Calculated properties

1. tetragonal La3Si6N11 in P4bm, no. 100, site: La1: an estimate of Ce³⁺'s light (r²SCAN+U ΔSCF and a learned potential's force constants) estimated ΔE_Stokes(Ce³⁺) 0.39 eV, estimated PL linewidth of each Ce(III) doublet component at T = 300 K 265 meV
2. rhombohedral Cu4BiP10 in R3m, no. 160: r2SCAN color coordinate L* 68, color coordinate a* 2, b* coordinate in CIELAB colour space -3, CIE 1976 a,b chroma 3
3. I-43d Sc4C3 (100)/P-421m AgYTe2 (001) junction: r²SCAN+rVV10 shortest interatomic distance across the interface 2.25 Å
4. monoclinic Na3IrCl7 in Cm, no. 8, Ir-193 Moessbauer spectrometry: r²SCAN+rVV10 Ir IS vs. Ir metal -1.11 mm/s
5. orthorhombic V6Mo3MnCr2 in Cmmm, no. 65: HISS near-Fermi-level density of states (DOS, window half-width ≈ 0.4 eV) 0.568 states/eV per atom, alloy formation enthalpy from the P4/mmm parent compounds V2MoCr and V2MoMn -1.960 meV atom⁻¹
6. Na2CuHgBr6 in P1: r²SCAN+rVV10 electron effective mass for density of states calculations 9.8 m0, N_c at 300 K 7.7e+20 per cm³, spacing of the two lowest conduction bands in the spin channel of the CBM 1.27 eV, valence-band hole effective mass 8.0 m0, m_h* (DOS) 7.7 m0, effective DOS N_v (T = 300 K) 5.4e+20 per cm³
7. tetragonal AgInSiSe4 in I-4, no. 82, at 300 kelvin: r²SCAN+rVV10 κ_L ∥ a (within one 100 nm grain) 1.2 W/mK, lattice contribution to the thermal conductivity along b within one grain of size 100 nm 1.2 W/mK, intragranular κ_lat along the c axis (grain size 100 nm) 1.1 W/mK
8. trigonal LuGa8V7O24 in P-3m1, no. 164: r²SCAN+U (remark: the magnetic order is undecided) maximum atomic magnetic moment μ_max 1.62 μ_B, J_s 0.39 T, magnetic energy difference ΔE = E_other − E_FM (lowest-energy other order) 0.0 meV per magnetic atom
9. Y4RhZn3 in P4/mmm: r2SCAN Y 4d projected DOS at the Fermi level (states/eV per Y atom) 0.97, Rh 4d projected DOS at the Fermi level (states/eV per Rh atom) 0.43, Zn 3d projected DOS at the Fermi level (states/eV per Zn atom) 0.019
10. NaYSe2 in R-3m: r²SCAN and r²SCAN+rVV10 clamped-ion dielectric permittivity ε(∞) 5.42, ionic dielectric constant ε_ion 7.03, refractive index (RI) 2.33, birefringence magnitude 0.284, below-bandgap Fresnel reflectance 0.159, electronic contribution to the polarizability 14.3 Å³ per formula unit
11. clinobarylite (BaBe2Si2O7), Ba monovacancy, under the most favorable growth conditions for the defect: r²SCAN with HSE06 band edges defect formation energy E^f for a mid-gap Fermi level 0.35 eV
12. β-Si3N4 in P63/m, C on Si's site next to interstitial O: r2SCAN (remark: C_Si–O_i(-4) can rearrange into a lower defect; some electrons of C_Si–O_i(-4) may be the host's own; C_Si–O_i(-4) may not be converged; C_Si–O_i can rearrange into a lower defect) metastable (-3/-4) transition level above the valence band 4.24 eV